First-principles data

hybrid DFT (HSE06) gives Tl2SeBr2Cl4 (space group I4/m) a theoretical least direct gap of 2.97 eV, a theoretical band gap with spin-orbit coupling of 2.61 eV and a theoretical least direct gap with spin-orbit coupling of 2.92 eV. hybrid DFT (HSE06) gives Al3SbP2 (space group P-4m2) a theoretical least direct gap of 1.37 eV and a theoretical band gap with spin-orbit coupling of 1.10 eV. DFT (r2SCAN) predicts that Ba2Sb2O7 (space group Imma) has a theoretical least direct gap of 2.20 eV and a theoretical band gap with spin-orbit coupling of 1.87 eV. Measurements on NaAsS2 (P21/c) find a band gap of 2.23 eV. DD-r²SCANH with spin-orbit coupling predicts that NaAsS2 (space group P21/c) (on the r2SCAN structure) has a theoretical least direct gap of 2.49 eV. hybrid DFT (HSE06) gives KThReN4 (space group P21/m) a theoretical least direct gap of 3.55 eV, a theoretical band gap with spin-orbit coupling of 3.45 eV and a theoretical least direct gap with spin-orbit coupling of 3.56 eV. hybrid DFT (HSE06) gives LiTaWO6 (space group R3) a theoretical least direct gap of 4.24 eV. hybrid DFT (HSE06) predicts that C18H14BrNO2 (space group P-1) has a theoretical least direct gap of 3.01 eV and a theoretical band gap with spin-orbit coupling of 3.01 eV. In experiments on Y3Sc2Al3O12 (Ia-3d), the band gap is 6.0 eV (garnet, 298 K). HSE06 with spin-orbit coupling predicts that Y3Sc2Al3O12 (space group Ia-3d) (on the r2SCAN structure) has a theoretical least direct gap of 6.11 eV. hybrid DFT (HSE06) gives Ca2Ti2O5Br2 (space group I4/mmm) a theoretical least direct gap of 3.75 eV and a theoretical band gap with spin-orbit coupling of 3.70 eV. r²SCAN+rVV10 predicts that CaSeO3·6H2O (space group R3) has a theoretical least direct gap of 5.64 eV. DFT (r2SCAN) predicts that K2RaTa2O7 (space group I4/mmm) has a theoretical least direct gap of 2.72 eV and a theoretical band gap with spin-orbit coupling of 2.26 eV. hybrid DFT (HSE06) gives C11H11CdN3O8 (space group P-1) a theoretical least direct gap of 3.17 eV and a theoretical band gap with spin-orbit coupling of 3.12 eV. hybrid DFT (HSE06) gives TlNi2SbO6 (space group R3) a theoretical least direct gap of 2.01 eV and a theoretical band gap with spin-orbit coupling of 1.92 eV. In the lab, Ag2ZnGeS4 (phase not stated) shows a band gap of 2.5 eV (powder). In the lab, Ag2ZnGeS4 (tetragonal) shows a density of 4.6799 g/cm³ (calculated from X-ray lattice parameters). In the lab, Ag2ZnGeS4 (tetragonal, I-42m) shows a band gap of 2.5 eV. HSE06+D3 gives kesterite Ag2ZnGeS4 (space group I-4) a theoretical least direct gap of 2.28 eV, a theoretical band gap with spin-orbit coupling of 2.27 eV, a density of 4.80 g/cm³ and an energy above competing phases of -18 meV/atom. hybrid DFT (HSE06) gives Sn3As2Te6 (space group R-3m) a theoretical least direct gap of 0.18 eV and a theoretical band gap with spin-orbit coupling of 0.00 eV. hybrid DFT (HSE06) predicts that Cs6PbS4 (space group P6_3mc) has a theoretical least direct gap of 2.53 eV, a theoretical band gap with spin-orbit coupling of 2.41 eV and a theoretical least direct gap with spin-orbit coupling of 2.42 eV. hybrid DFT (HSE06) gives Ba2NF (space group I41/amd) a theoretical least direct gap of 1.21 eV and a theoretical band gap with spin-orbit coupling of 1.15 eV. PBE0 gives tetragonal strontium molybdate a theoretical least direct gap of 6.19 eV. hybrid DFT (HSE06) gives C12H10Cl2N4Zn (space group C2/c) a theoretical least direct gap of 4.46 eV and a theoretical band gap with spin-orbit coupling of 4.39 eV. hybrid DFT (HSE06) predicts that Ba2Sb2O5 (space group Pnma) has a theoretical least direct gap of 3.39 eV, a theoretical band gap with spin-orbit coupling of 3.38 eV and a theoretical least direct gap with spin-orbit coupling of 3.39 eV. hybrid DFT (HSE06) gives La6Ge3S14 (space group P3) a theoretical least direct gap of 2.20 eV and a theoretical band gap with spin-orbit coupling of 1.92 eV. Measurements on In3AlP4 (alloy, P63mc) find a band gap of 2.05 eV (nanostructure, 300 K, cathodoluminescence). HSEsol predicts that In3AlP4 (space group P-43m) has a theoretical least direct gap of 2.08 eV, a theoretical band gap with spin-orbit coupling of 2.04 eV, a density of 4.34 g/cm³ and an energy above competing phases of 9 meV/atom. r²SCAN+U predicts that CaMo2O4 (space group Cmcm) has a theoretical least direct gap of 3.23 eV. hybrid DFT (HSE06) gives Ag2ZnSiSe4 (space group I-4) a theoretical least direct gap of 1.98 eV. r²SCAN+rVV10 gives CsKGeSe3 (space group C2/m) a theoretical least direct gap of 1.89 eV. hybrid DFT (HSE06) gives Rb3CoO4 (space group Imm2) a theoretical least direct gap of 3.02 eV and a theoretical band gap with spin-orbit coupling of 3.02 eV. hybrid DFT (HSE06) predicts that NiTi2O5 (space group Cmcm) has a theoretical least direct gap of 3.33 eV. hybrid DFT (HSE06) predicts that C13H11BrN2O3S (space group P2_1) has a theoretical least direct gap of 2.95 eV and a theoretical band gap with spin-orbit coupling of 2.95 eV. hybrid DFT (HSE06) predicts that Cs5Tc2N6 (space group C2/c) has a theoretical least direct gap of 1.46 eV. hybrid DFT (HSE06) gives vanadium dioxide (space group Imm2) a theoretical least direct gap of 1.73 eV. Experiment gives Cu2HgSiS4 (wurtz-stannite, Pmn21) a density of 5.218 g/cm³ (300 K, X-ray). hybrid DFT (HSE06) gives Cu2HgSiS4 (space group I-42m) a theoretical least direct gap of 1.65 eV, a density of 5.15 g/cm³ and an energy above competing phases of -29 meV/atom. hybrid DFT (HSE06) predicts that NpP2O6F2 (space group C2/m) has a theoretical least direct gap of 3.75 eV.